Task: estimate the r²SCAN result for cubic Laves phase Os2U.
Answer: theoretical band gap 0.00 eV

Task: estimate the r2SCANh result for SnHf2S2Se4 [P3m1].
Answer: theoretical band gap 1.17 eV

Q: What does r2SCAN+rVV10 give for InBaNaS3 [Cmcm]?
A: The theoretical band gap is 2.03 eV.

Task: estimate the HSE06 result for a substitutionally disordered alloy of (InxLa1−x)2O3 (x = 0.25) [Ia-3].
Answer: theoretical band gap 4.08 eV

Q: What does LDA give for CrMo2W2N5 [P3m1] (-0.75% uniaxial strain along [0001])?
A: The theoretical band gap is 0.00 eV.

Task: estimate the HISS+SOC result for IrGe2 [P6/mmm].
Answer: theoretical band gap 0.00 eV

Q: What does HSE06 give for CaZr(BO3)2 [R-3]?
A: The theoretical band gap is 6.27 eV.

Q: What does HSE06 give for KSF5 [Cc]?
A: The theoretical band gap is 7.24 eV.

Task: estimate the PBEsol+DMFT result for HfW2TiO8 [Imm2].
Answer: theoretical band gap 0.00 eV

Q: What does SCAN give for BaMnO3 [P63mc]?
A: The theoretical band gap is 2.93 eV.

Task: estimate the GW (G₀W₀@PBEsol) result for MgK2Cl2I2 [I4/mmm] (at 1.5 GPa).
Answer: theoretical band gap 6.10 eV

Q: What does r²SCAN give for ZrTiSSe3 [Pm] (+1.5% uniaxial strain along [001]) (remark: doubtful: the gap is so narrow that the bands may be crossed or inverted)?
A: The theoretical band gap is 0.09 eV.

Task: estimate the PBEsol result for Ga2AgLiSe4 [I-42m].
Answer: theoretical band gap 0.69 eV
Measurements on Li0.5Ag0.5GaSe2 (alloy, I-42d) find a band gap of 2.2 eV.

Q: What does LDA give for Ni3PdPt2 [P3m1]?
A: The theoretical band gap is 0.00 eV.

Task: estimate the HSE06 result for AgCdInSe3 [Cm].
Answer: theoretical band gap 0.74 eV

Task: estimate the DD-RSH-CAM result for PtHfSr2O6 [Fm-3m].
Answer: theoretical band gap 4.84 eV

Task: estimate the HSE06 result for CuAg2SrCl6 [P1].
Answer: theoretical band gap 1.84 eV

Task: estimate the HSE06 result for InMgTlBr6 [P312].
Answer: theoretical band gap 3.22 eV

Task: estimate the HSE06 result for Na2RbAsO4 [I-42m].
Answer: theoretical band gap 5.46 eV

Task: estimate the HSE06 result for RuBaO4 [P2_1/c].
Answer: theoretical band gap 2.50 eV

Q: What does HSE06 give for Mo6ZrCs8O24 [C2/m]?
A: The theoretical band gap is 5.46 eV.

Q: What does r2SCAN+rVV10 give for AgNI [P2_1/c]?
A: The theoretical band gap is 2.49 eV.

Q: What does r²SCAN give for Ga4ZnN5 [I-4]?
A: The theoretical band gap is 0.00 eV.

Task: estimate the HSE06 result for a (010) slab of Sn2Ir2Ba [Fddd] (11.5 Å film).
Answer: theoretical band gap 0.00 eV